Crystal & Symmetry & Case & Functional & Remark & Result & experimental value \\
\hline
orthorhombic ScSeCl & No. 59 & - & HSE06 & - & calculated band gap 2.21 eV & - \\
orthorhombic Ti2ScNaO6 & No. 26 & - & r2SCAN & - & density 4.14 g/cm³; cohesive energy 6.43 eV/atom & - \\
triclinic Mn2NiLiF7 & No. 2 & - & r2SCAN+U & - & density 3.92 g/cm³; energy above competing phases 25 meV/atom & - \\
trigonal Ir2NaO6 & No. 162 & - & r2SCAN & - & energy of formation -0.95 eV per atom & - \\
huntite CaMg3C4O12 & - & temperature: 300 & Boltzmann equation in PET-MAD, on a structure that the potential relaxed and DFT didn't & - & mean lattice thermal conductivity at 300 K by the Boltzmann equation in a learned potential 4.05 W/(m K); lattice thermal conductivity in its best direction at 300 K by the Boltzmann equation in a learned potential 5.26 W/(m K); lattice thermal conductivity in its worst direction at 300 K by the Boltzmann equation in a learned potential 3.45 W/(m K); ratio of the best direction's lattice thermal conductivity to the worst's at 300 K by the Boltzmann equation in a learned potential 1.53; mean lattice thermal conductivity with one isotope of each element at 300 K by the Boltzmann equation in a learned potential 4.08 W/(m K); mean width of the phonons, as a share of their frequency, at 300 K by the Boltzmann equation in a learned potential 2.0 % & - \\
cubic ordered Cs0.75Rb0.25Au & No. 229 & - & r2SCAN & - & mean electron mass 0.27 electron masses & - \\
tetragonal La2CsI4Br & No. 140 & - & HSE06+D3 & - & energy of formation -1.74 eV per atom & - \\
hexagonal epsilon-NbN & - & - & PBE & - & density 8.15 g/cm³; energy above competing phases 204 meV/atom; cohesive energy 7.08 eV/atom; states at Fermi level 0.62 per eV per atom & NbN (NaCl type, Fm-3m): cohesive energy = 7.405 eV per atom; NbN (phase not stated): density = 8.41 g/cm³ (X-ray) \\
Cs5Co2O7 & Cmce & - & HSE06 & - & net moment 0.07 μB per atom & - \\
rhombohedral VZrC2 & No. 160 & - & PBEsol & - & lowest optical phonon at the zone centre (negative if imaginary) 139.5 cm⁻¹ & - \\
tetragonal WCu2Se4 & No. 121 & - & r2SCAN & - & hole mass in the heaviest direction 16.23 mₑ; holes' distance to the next band at their edge 0.06 eV; electrons' least distance to the next band, among the states near their edge 0.00 eV; holes' least distance to the next band, among the states near their edge 0.00 eV; distance from the electrons' edge to the other spin's 0.00 eV; distance from the holes' edge to the other spin's 0.00 eV & - \\
trigonal InY2N3 & No. 164 & neutral yttrium-on-indium antisite (Y_In), 24-atom cell & HSE06@PBE & - & calculated widest gap near the Fermi level 2.143 eV; calculated gap between filled and empty levels 2.143 eV & - \\
rhombohedral Mn4As2Te & No. 166 & - & HSE06 & - & largest atomic moment 4.50 μB; magnetisation 0.00 T; lead of parallel spins over the best other order -222 meV per magnetic atom & - \\
L12 ZrAl3 & Pm-3m & - & PBEsol & - & volume 16.9 Å³ per atom & ZrAl3 (I4/mmm): volume = 17.26 Å³/atom (diffraction) \\
B2 AuLu & - & on the lattice of YAu & LDA & - & density of states within about 0.2 eV of the Fermi level 0.493 states/eV per atom; mean Fermi velocity 6.960 10⁵ m/s & - \\
Li3Sb & Fm-3m & - & PBE & - & mean electron mass 0.36 electron masses & - \\
irarsite (IrAsS) & P213 & - & r2SCAN & without LO-TO splitting & top optical phonon 393 cm⁻¹ & - \\
CaCu2Ga2 & I4/mmm & - & r2SCAN & - & density 5.78 g/cm³; energy above competing phases 28 meV/atom; cohesive energy 3.44 eV/atom; states at Fermi level 0.45 per eV per atom & - \\
rhombohedral LiO3Br & No. 160 & - & r2SCAN & - & energy of formation -0.62 eV per atom & LiO3Br (phase not stated): formation enthalpy = -356.4 kJ/mol (single crystal, 298 K) \\
triclinic Bi2TlRbO4 & No. 1 & - & HSE06 & - & calculated least direct gap 3.03 eV & - \\
monoclinic ordered AgTe0.5S1.5 & No. 9 & - & r2SCAN+rVV10 & - & bulk modulus 31 GPa & - \\
orthorhombic SiO2N & No. 36 & - & r2SCAN & - & density 2.41 g/cm³; energy above competing phases 39 meV/atom; cohesive energy 6.02 eV/atom & - \\
CuTiS2 & P-3m1 & - & PBEsol & - & density 4.988 g/cm³; mean distance to the nearest neighbour 2.440 Å; lattice constant a 3.413 Å; lattice constant c 5.792 Å; mean distance from the Cu site to its 6 nearest neighbours 2.435 Å & - \\
Zr2Ni & I4/mcm & at 6 GPa & PBEsol & - & resistivity times mean free path, ρλ (along c) 12.11 10⁻¹⁶ Ω m² & - \\
orthorhombic Pt2Ca2Si & No. 43 & - & r2SCAN & - & density 7.91 g/cm³; energy above competing phases -19 meV/atom; cohesive energy 5.13 eV/atom; states at Fermi level 0.35 per eV per atom & - \\
orthorhombic MgO2H2 & No. 36 & - & r2SCAN+rVV10 & - & volume 7.6 Å³ per atom & MgO2H2 (P-3m1): volume = 8.20 Å³/atom (diffraction) \\
Al2PAs & P-4m2 & - & PBEsol & - & shear modulus (Hill average) 42.70 GPa; Young's modulus (Hill average) 108.6 GPa; elastic constant C11 144.9 GPa; elastic constant C12 33.53 GPa; elastic constant C13 59.99 GPa & - \\
monoclinic Cd2MgTe3 & No. 8 & - & HSE06@PBE & - & calculated band gap 2.02 eV & - \\
rhombohedral Yb7Sr2As6 & No. 148 & - & PBE & - & density 7.39 g/cm³; energy above competing phases 65 meV/atom; cohesive energy 3.28 eV/atom; states at Fermi level 0.76 per eV per atom & - \\
rhombohedral Ta2AlN3 & No. 160 & - & r2SCAN & - & energy of formation -1.20 eV per atom & - \\
tetragonal SbBO4 & No. 141 & - & r2SCAN & without LO-TO splitting & top optical phonon 975 cm⁻¹ & - \\
rhombohedral Rb3SbAs6 & No. 146 & - & r2SCAN & - & density 3.35 g/cm³; energy above competing phases 48 meV/atom; cohesive energy 2.61 eV/atom & - \\